Computed values

Task: estimate the DFT (r2SCAN) result for GdMoB4 in Pbam.
Answer: 2p orbital population per B atom (occupied states) 2.4 and centroid of the occupied B 2p PDOS (E_VBM = 0) -4.25 eV

Task: estimate the hybrid DFT (HSE06) result for murdochite-type Ni6MnO8 in Fm-3m.
Answer: calculated VBM–CBM gap 3.41 eV

Q: What does DFT (r2SCAN) give for Rb2TbYO4 in P-3m1, no. 164 (remark: 4f levels left out)?
A: The energy above the ground-state hull is 0.0 meV per atom and the ρ is 5.84 g/cc.

Q: What does r2SCAN+rVV10 give for PrYbSe3 in Cmcm, no. 63 (at 600 K)?
A: The cubic anharmonic force as a percentage of the harmonic force at classical thermal displacements is 26, the percent of heat-carrying phonon scattering due to four-phonon processes is 21 and the Wigner coherence term as a percentage of total κL is 13.

Task: estimate the DFT (r2SCAN) result for Ba2RhTaO6 in P63/mmc, no. 194.
Answer: frequency of the strongest IR mode 502 cm-1, IIR of the strongest band 1861 km/mol, IR intensity summed over all modes 11276 km/mol and highest polar LO phonon frequency 846 cm-1

Q: What does DFT (r2SCAN) give for Ba2CrOsO6 in P63mc, no. 186?
A: The ρ is 7.56 g/cc, the energy relative to competing phases is -40 meV per atom and the cohesive energy per atom is 5.66 eV atom⁻¹.

Q: What does WC give for alpha-cristobalite BeF2(001) in P41212, no. 92 (6.6 Å film) (remark: doubtful: it includes the strain energy of another functional's geometry)?
A: The specific surface energy is 1.02 J/m².

Task: estimate the HSE06+SOC result for Y4TiO4Se4 in C2/m, no. 12.
Answer: conductivity-to-relaxation-time ratio (undoped, most conductive direction, 600 K) 0.00036 ×10¹⁸ per Ω m s, conductivity-to-relaxation-time ratio (undoped, most conductive direction, 900 K) 0.028 ×10¹⁸ per Ω m s, intrinsic conductivity per relaxation time σ/τ at 600 K along the second most conductive axis 4.4e-05 ×10¹⁸ per Ω m s, intrinsic conductivity per relaxation time σ/τ at 900 K along the second most conductive axis 0.0036 ×10¹⁸ per Ω m s, σ3/τ (undoped, 600 K) 1.1e-05 ×10¹⁸ per Ω m s and σ3/τ (undoped, 900 K) 0.00085 ×10¹⁸ per Ω m s

Task: estimate the r2SCAN+rVV10 result for Rb2SeCl6 in Fm-3m, no. 225 (at 300 K).
Answer: κL 0.74 W/mK, isotopically pure κph 0.78 W/mK, lattice thermal conductivity at a crystallite size of 100 nm 0.68 W/mK, phonon thermal diffusivity 0.51 mm²/s, constant-volume heat capacity 1.46 MJ/(m³ K) and heat-capacity-weighted relative anharmonic linewidth (% of phonon frequency) 7.6

Task: estimate the DFT (r2SCAN) result for C15 ZrCo2 in Fd-3m (remark: without LO-TO splitting).
Answer: maximum zone-center phonon frequency (no LO-TO splitting) 322 cm-1

Q: What does DFT (r2SCAN) give for Li5TcO6 in C2/m?
A: The rms vibrational amplitude of lithium along a single axis at T = 298 K is 0.116 angstrom, the rms vibrational amplitude of technetium along a single axis at T = 298 K is 0.061 angstrom and the rms vibrational amplitude of oxygen along a single axis at T = 298 K is 0.077 angstrom.

Task: estimate the hybrid DFT (HSE06) result for CaZnGaAs2 in R-3m, no. 166.
Answer: calculated smallest direct gap 0.56 eV

Task: estimate the DFT (r2SCAN) result for BaZnBe2F8 in C2/m, no. 12.
Answer: 5p orbital population per Ba atom (occupied states) 5.9, centroid of the occupied Ba 5p PDOS (E_VBM = 0) -9.34 eV, 3d orbital population per Zn atom (occupied states) 10, centroid of the occupied Zn 3d PDOS (E_VBM = 0) -2.29 eV, 2p orbital population per F atom (occupied states) 5.7 and centroid of the occupied F 2p PDOS (E_VBM = 0) -2.34 eV

Q: What does r2SCAN+U give for Na2Ta4O11 in R-3c, no. 167?
A: The calculated VBM–CBM gap is 4.01 eV.
As measured, it has a band gap of 4.3 eV (powder).

Q: What does DFT (r2SCAN) give for Ca2RhN2 in I4/mmm, no. 139?
A: The AFM–PM transition temperature TN is 76 K, the molecular-field ordering temperature is 93 K, the width of the magnon spectrum is 77 meV, the maximum magnon velocity v_max is 38 km/s and the lowest magnon velocity is 20 km/s.

Task: estimate the r2SCAN+U result for Cs2LiNpI6 in R-3m, no. 166.
Answer: centroid of the occupied I 5p PDOS (E_VBM = 0) -1.76 eV